{"formula": "SrSn₂Se₃", "sg": "P3̄m1", "xc": "GGA-PBEsol", "calculated Eg^dir [eV]": 0.291}
{"formula": "BiCuSCl2", "sg": "Cmcm", "expt.": "optical gap = 1.25 eV (at an unstated temperature, by diffuse reflectance, on a polycrystalline sample)", "xc": "r2SCAN + spin-orbit coupling", "r2SCAN Eg w/ SOC [eV]": 0.45}
{"formula": "Li₂Ta₄O₁₁", "sg": "R3̄c", "xc": "r²SCAN", "root-mean-square displacement of Li along one axis at 298 K [angstrom]": 0.160, "root-mean-square displacement of Ta along one axis at 298 K [angstrom]": 0.063, "root-mean-square displacement of O along one axis at 298 K [angstrom]": 0.082}
{"formula": "PbTiO₃", "sg": "P2₁/m", "case": "at a temperature of 300 K", "xc": "r²SCAN", "phonon frequency below which 50% of the heat is carried [cm^-1]": 53, "phonon frequency below which 90% of the heat is carried [cm^-1]": 392}
{"formula": "InAl₄Sb₄As", "sg": "Cm", "xc": "HSE", "lowest zone-center optical phonon frequency (negative if imaginary) [cm^-1]": 47.28}
{"formula": "amorphous germanium-arsenic-selenium (13 at.% Ge, 15 at.% As and 72 at.% Se)", "xc": "r2SCAN+rVV10", "remark": "a learned potential made the glass", "density ρ [g/cm3]": 4.238, "modulus of elasticity [GPa]": 13.829, "average number of nearest neighbors per atom": 2.413, "average nearest-neighbor bond length [angstrom]": 2.394, "formation energy [eV atom⁻¹]": -0.083}
{"formula": "Rh2Al5", "sg": "P63/mmc", "case": "Ti substituting for Rh (12-fold site), 1 in 8", "xc": "HSE", "N(E) within ~0.4 eV of EF [states/eV per atom]": 0.253}
{"formula": "Ba₂CdBr₆", "sg": "P3̄1m", "xc": "HSEsol", "calculated band-gap energy [eV]": 4.2}